Task: estimate the r2SCANh result for BaCd2O3 in Imm2.
Answer: computed smallest direct gap 2.28 eV, computed band gap with SOC 1.56 eV, density ρ 7.13 g/cm3 and energy above the convex hull of competing phases 19 meV/atom

Q: What does hybrid DFT (HSE06) give for double perovskite Cs₂NaCeCl₆?
A: The computed smallest direct gap is 4.84 eV.
In experiments on Cs2NaCeCl6 (Fm-3m), the optical gap is 3.52 eV (nanostructure, UV-vis absorption).

Task: estimate the hybrid DFT (HSE06) result for triclinic Ca₃Mn₂W₂O₁₂ in P1.
Answer: computed smallest direct gap 2.76 eV and computed band gap with SOC 2.62 eV

Q: What does r2SCAN+rVV10 give for GeNb2O7 in I4/mcm?
A: The computed smallest direct gap is 2.45 eV.

Task: estimate the hybrid DFT (HSE06) result for tetragonal GaCrGeO₆ in P4₂nm.
Answer: computed smallest direct gap 1.15 eV

Q: What does hybrid DFT (HSE06) give for RbK2PuO5 in Immm?
A: The computed smallest direct gap is 3.29 eV.

Task: estimate the HSE06+D3 result for CuCr2O4 in I41/amd.
Answer: computed smallest direct gap 2.30 eV, density ρ 5.58 g/cm3 and energy above the convex hull of competing phases -2 meV/atom
When CuCr2O4 (I41/amd) is measured, the density is 5.4 g/cm³ (tetragonal spinel).

Q: What does hybrid DFT (HSE06) give for triclinic C₁₆H₁₃N₃ in P-1?
A: The computed smallest direct gap is 2.71 eV and the computed band gap with SOC is 2.66 eV.

Task: estimate the hybrid DFT (HSE06) result for cubic TlNbF₆ in Fm-3m.
Answer: computed smallest direct gap 5.39 eV, computed band gap with SOC 5.35 eV and computed spin-orbit-corrected direct band-gap energy 5.35 eV

Task: estimate the hybrid DFT (HSE06) result for orthorhombic barium metavanadate (BaV₂O₆) in C222.
Answer: computed smallest direct gap 4.57 eV, density ρ 3.89 g/cm3 and energy above the convex hull of competing phases -13 meV/atom

Task: estimate the hybrid DFT (HSE06) result for monoclinic AgCuAl₂Te₂Se₂ in C2.
Answer: computed smallest direct gap 1.90 eV

Task: estimate the r2SCAN+rVV10 result for monoclinic K₃CePu₂S₆ in C2/m.
Answer: computed smallest direct gap 0.26 eV and computed band gap with SOC 0.33 eV